{"formula": "AuTiSc₂C", "sg": "P4/mmm", "case": "at p = 4 GPa", "xc": "GGA-PBEsol", "min. optical phonon freq. at Γ (imag. as negative) [cm⁻¹]": 94.77}
{"formula": "HgRb₂PoS", "sg": "P2₁/m", "xc": "r2SCAN+rVV10", "average partial charge on rubidium by Bader partitioning [e]": 0.79, "average partial charge on mercury by Bader partitioning [e]": 0.08, "average partial charge on polonium by Bader partitioning [e]": -0.61, "average partial charge on sulfur by Bader partitioning [e]": -1.06}
{"formula": "chalcopyrite copper aluminum sulfide", "sg": "I-42d", "xc": "r²SCAN", "energy above the convex hull [meV per atom]": 0.0, "cohesive energy Ec [eV/atom]": 4.32, "density ρ [g/cm3]": 3.50, "observed": "density 3.45 g/cm³"}
{"formula": "YPdAg2", "sg": "I4/mmm", "xc": "r²SCAN", "G [GPa]": 28.3, "tensile modulus [GPa]": 77.6, "negative ratio of transverse to axial strain": 0.37, "density ρ [g/cm3]": 9.05, "B [GPa]": 101, "universal anisotropy factor AU": 1.5}
{"formula": "Y3Zr2Sb3", "sg": "P63/mcm", "xc": "r2SCAN+rVV10", "interband contribution to ε2 at 0.5 eV": 36, "interband contribution to ε2 at 0.75 eV": 24, "interband contribution to ε2 at 1 eV": 23, "interband contribution to ε2 at 1.25 eV": 22, "interband contribution to ε2 at 1.5 eV": 19, "interband contribution to ε2 at 2 eV": 14}
{"formula": "manganese metal (Mn)", "sg": "R-3m", "case": "+2% (0001) biaxial strain", "xc": "HSE", "remark": "doubtful: the cell may not be fully relaxed", "atomic volume [Å³ per atom]": 10.4, "observed": "unstrained Mn (I-43m): volume 12.21 Å³/atom (298 K, diffraction)"}
{"formula": "SnIn₃Ca₂", "sg": "Pmm2", "xc": "r²SCAN", "5p orbital population per Sn atom (occupied states)": 3.1, "occupied Sn 5p band center relative to the Fermi level [eV]": -2.77}
{"formula": "MoCaON₂", "sg": "P1", "xc": "r²SCAN", "density of states effective mass for electrons [mₑ]": 2.2, "effective density of states in the conduction band at 300 K [cm⁻³]": 8.3e+19, "ΔE to next CB [eV]": 0.31, "effective mass (holes) [mₑ]": 1.2, "hole DOS mass mdh [mₑ]": 2.3, "Nv at 300 K [cm⁻³]": 9e+19}
{"formula": "indium monosulfide (InS)", "sg": "R3m", "case": "point defect P_S, Wyckoff position 3a (0, 0, 0.29)", "xc": "r2SCAN+rVV10 with HSE06 band edges", "(0/-1) acceptor level above the valence band [eV]": 0.32, "(0/-1) acceptor level below the conduction band [eV]": 1.33}
{"formula": "Al₃Rh₂Ti", "sg": "P4/mmm", "case": "+1.5% biaxial strain parallel to (001), zero out-of-plane strain", "xc": "HISS", "remark": "without LO-TO splitting", "highest Γ-point phonon frequency [cm⁻¹]": 399}
{"formula": "CsLiCN2", "sg": "P2/c", "case": "K on Cs's site", "xc": "r2SCAN with HSE06 band edges", "(0/-1) acceptor level above the valence band [eV]": 3.89, "(0/-1) acceptor level below the conduction band [eV]": 0.13}
{"formula": "CaSrGe₂N₄", "sg": "I-4", "xc": "r²SCAN", "remark": "signs depend on the cell's orientation", "linear electro-optic coefficient r63 [pm/V]": -3.27, "linear electro-optic coefficient r41 [pm/V]": -2.20, "linear electro-optic coefficient r51 [pm/V]": 0.25, "linear electro-optic coefficient r13 [pm/V]": 0.09}